DFT results

Q: What does r²SCAN+U and HSE06 give for Sr3LaMn2W2O12 (P1)?
A: The ε_∞ is 4.65, the ionic contribution to the dielectric constant is 21.5, the n is 2.16, the optical anisotropy Δn is 0.054, the sub-bandgap reflectance is 0.134 and the clamped-ion polarisability is 34.2 Å³ per formula unit.

Task: estimate the r2SCAN result for L12 LaPb3.
Answer: unscreened plasma energy ħω_pl 6.6 eV, ⟨v_F²⟩^(1/2) 0.86 ×10⁶ m/s, electronic density of states N(E_F) for both spin directions 0.68 per eV per atom, dimensionless electron–phonon coupling (EPC) strength λ 0.88, electron-phonon coupling parameter for transport 0.89 and energy below which phonons contribute 50% of the transport coupling constant λ_tr 6.7 meV

Task: estimate the r²SCAN+U result for Li6Mn2O5F3 (#9).
Answer: maximum local magnetic moment 3.25 Bohr magnetons, μ_0M 0.00 T and FM stabilisation energy against the most favourable competing order -8 meV per magnetic atom

Q: What does r2SCAN give for Zn3CrN4 (#31)?
A: The E_f is -0.27 eV/atom.

Task: estimate the r²SCANh result for Heusler Co2MnSn.
Answer: cell volume per atom 14.1 A^3/atom
In the lab, Co2MnSn (Fm-3m) shows a volume of 13.57 Å³/atom (diffraction).

Q: What does r²SCAN+rVV10 give for SbI2F6 (#2)?
A: The energy separation between the two highest valence bands is 0.47 eV.

Task: estimate the rMS-RPBEl result for Cr6AgSe8 (#148).
Answer: cell volume per atom 18.5 A^3/atom

Task: estimate the r²SCAN+rVV10 result for CuPdCl4 (Pbam).
Answer: maximum local magnetic moment 0.56 Bohr magnetons, μ_0M 0.00 T and FM stabilisation energy against the most favourable competing order -8 meV per magnetic atom

Task: estimate the r2SCAN result for M'-type YTaO4.
Answer: electron polaron level depth (E_CBM − ε_pol) 1.39 eV and stabilization energy due to electron self-trapping 0.49 eV

Q: What does HSE06 give for the neutral V_In defect (site 1 of 2) in Mg12PtIn3 (#123) (32-atom cell)?
A: The DOS near E_F (about ±0.4 eV) is 0.374 states/eV per atom.

Task: estimate the r²SCAN+rVV10 result for Na2CdSe2 (#156).
Answer: energy separation between the two highest valence bands 0.02 eV

Task: estimate the HSE03 result for TiNbMn4 (#164).
Answer: DOS near E_F (about ±0.4 eV) 0.942 states/eV per atom

Task: estimate the HSE06 + SOC result for electron transport in Sr5Ca3Si4 (#6).
Answer: highest power factor normalised by the relaxation time at 300 K with a Seebeck coefficient of magnitude no less than 100 microvolts per K 3.0 ×10¹⁰ W/(m K² s), highest power factor normalised by the relaxation time at 600 K with a Seebeck coefficient of magnitude no less than 100 microvolts per K 9.5 ×10¹⁰ W/(m K² s) and highest power factor normalised by the relaxation time at 900 K with a Seebeck coefficient of magnitude no less than 100 microvolts per K 30 ×10¹⁰ W/(m K² s)

Q: What does r2SCAN give for the Sr_Sc defect in ScAlO3 perovskite (1 in 8)?
A: The substitution energy is 5.36 eV.

Task: estimate the HSE06+BSE result for PbBiO2F (P21/m) (+1.5% uniaxial strain along [001], other dimensions held).
Answer: index of refraction at 589 nm (excitons included) 2.411

Q: What does r2SCAN give for Cu6Au2Al (C2/m)?
A: The absorptive part of the interband relative permittivity at 0.5 eV is 79, the absorptive part of the interband relative permittivity at 0.75 eV is 39, the absorptive part of the interband relative permittivity at 1 eV is 28, the absorptive part of the interband relative permittivity at 1.25 eV is 23, the absorptive part of the interband relative permittivity at 1.5 eV is 16 and the absorptive part of the interband relative permittivity at 2 eV is 8.8.

Q: What does HSE06 give for a (010)-oriented AuSbTe surface (#15) (AuSb-terminated, with Te beneath, from the bulk band edges)?
A: The surface ionization potential (IP) is 4.90 eV.

Task: estimate the r²SCAN+U result for Ni2ZrSnO6 (#146).
Answer: bulk modulus divided by modulus of rigidity 2.23, longitudinal wave speed c_L 6.96 km s⁻¹, transverse acoustic velocity 3.69 km s⁻¹, average sound velocity 4.12 km s⁻¹, Θ_D 548 K and κ_L,min 1.6 W/mK

Q: What does r2SCAN give for Mg2Zr (I4/mmm)?
A: The plasma frequency ω_p is 3.45 eV, the Fermi-surface rms average of v_F is 5.44 ×10⁵ m/s, the product of electrical resistivity ρ and carrier mean free path λ is 24.4 ×10⁻¹⁶ Ω m², the smallest principal plasma frequency is 1.51 eV, the Drude plasma energy (maximum over directions) is 4.09 eV and the resistivity scaling figure of merit ρλ for the best axis is 17.6 ×10⁻¹⁶ Ω m².

Q: What does PBEsol give for a (10-10)-oriented NbMnAs surface (#189) (5.6 Å film) (remark: not the ground state)?
A: The calculated band-gap energy is 0.00 eV.

Task: estimate the r²SCAN with HSE06 band edges result for the O_i defect in TiO2-II (#60) (in the growth that favours it most).
Answer: energy of defect formation with the Fermi level at the gap centre 3.57 eV

Q: What does r²SCAN+rVV10 with HSE06 band edges give for the Ti_Nb defect in K3NbSe4 (#62) (in the growth that favours it most) (remark: further charges may be stable)?
A: The defect formation energy ΔH_D,q (q = +1, E_F = E_V) is 0.61 eV, the defect formation energy ΔH_D,q (q = 0, E_F = E_V) is 0.34 eV and the defect formation energy ΔH_D,q (q = -1, E_F = E_V) is 1.31 eV.

Task: estimate the r2SCAN result for ZrMn2Ge2 (#139).
Answer: number of electrons in occupied 4p states per Ge atom 3.1 and mean energy of the filled germanium 4p states measured from the Fermi level -3.84 eV

Task: estimate the r2SCAN result for Co3Ni2Pt4 (#12).
Answer: plasma frequency ω_p 5.01 eV, Fermi-surface rms average of v_F 4.38 ×10⁵ m/s, product of electrical resistivity ρ and carrier mean free path λ 11.6 ×10⁻¹⁶ Ω m², smallest principal plasma frequency 4.78 eV, Drude plasma energy (maximum over directions) 5.28 eV and resistivity scaling figure of merit ρλ for the best axis 11.0 ×10⁻¹⁶ Ω m²

Task: estimate the PBEsol+SOC result for ScPtAg2 (#123) (at 10 GPa).
Answer: DOS near E_F (about ±0.2 eV) 0.658 states/eV per atom

Q: What does r2SCAN give for Zr6O11 (#25)?
A: The calculated maximum gap around the Fermi energy is 2.393 eV and the calculated electronic gap between occupied and empty levels is 0.687 eV.

Task: estimate the r²SCAN+SOC result for In2TaAlB8 (#191).
Answer: E_f 0.01 eV/atom

Q: What does r²SCAN+rVV10 give for FeVSe4 (#8)?
A: The Fe-3d N(E_F) per eV per Fe atom is 0.38, the V-3d N(E_F) per eV per V atom is 0.42 and the Se-4p N(E_F) per eV per Se atom is 0.21.

Q: What does r2SCAN give for NbP3O9 (Cc)?
A: The energy above the ground-state hull is 76 meV per atom, the E_coh is 5.55 eV/atom and the D_calc is 3.10 g/cm^3.

Q: What does r²SCAN with HSE06 band edges give for Rh2Sn on 3C-SiC(001) (remark: this method failed its lab check)?
A: The electron barrier height is 0.85 eV and the hole barrier height is 1.37 eV.

Task: estimate the r²SCAN+rVV10 result for I41md NbAs(103) on Fm-3m Mg2Si(111).
Answer: shortest distance across the interface 2.47 angstrom and interface dipole 1.72 eV

Task: estimate the r²SCAN+rVV10 with HSE06 band edges result for F on Te's site in AgMg2AlTe4 (I-42m).
Answer: PL FWHM (300 K, electron capture, initial charge 0) 0.40 eV